First-principles data

DFT-r2SCAN run on KSbO3-type La₃Ir₃O₁₁, XPS O 1s signal, reference: IrO2, in space group 136 finished: BE relative to EF = 528.93 eV, chemical shift of the core level = -1.07 eV, initial-state CLS = -1.29 eV, core-level shift due to final-state effects = 0.22 eV
PBE0 run on Cd₄As₂I₃ [Pa3̄] finished: cell volume per atom = 32 Å^3/atom; vs experiment: volume = 30.46 Å³/atom (diffraction)
DFT-r2SCAN run on K₃MnCrO₈ (potassium manganese chromium oxide) [R3m] finished: O c-axis RMS displacement at 298 K = 0.159 Å, 298 K rms displacement ⟨u_⊥c²⟩^(1/2) of oxygen atoms = 0.174 Å
DFT-r2SCAN run on ScCuSi (scandium copper silicide) [Pnma] finished: Vzz at the Sc nucleus = -1.06 ×10²¹ V/m², η of the EFG at Sc = 0.65, magnitude of the Sc quadrupole coupling constant = 5.66 MHz, Sc NQR frequency ν_NQR (highest line) = 1.16 MHz, Vzz at the Cu nucleus = -1.38 ×10²¹ V/m², η of the EFG at Cu = 0.82
HSEsol run on La-Ru-Ir compound La₄RuIr [Cmmm] finished: DOS within ~0.2 eV of EF = 0.538 states/eV per atom
DFT-HSE06 run on Bi2NiO6 [P42/mnm] finished: formation energy from the elements = -0.9 eV per atom
DFT-r2SCAN run on Ba2TbSbO6 [Fm-3m] (remark: has imaginary modes) finished: lowest phonon frequency ω_min (imaginary shown as negative) = -29 1/cm, ω_max = 764 1/cm
DFT-r2SCAN run on Ti2Co3Sn2 [R3m] finished: modulus of rigidity (G) = 72.7 GPa, elastic modulus (E) = 188 GPa, transverse contraction ratio = 0.29, crystallographic density Dx = 7.98 g/cm^3, bulk modulus −V(∂P/∂V) = 150 GPa, universal elastic anisotropy index = 0.10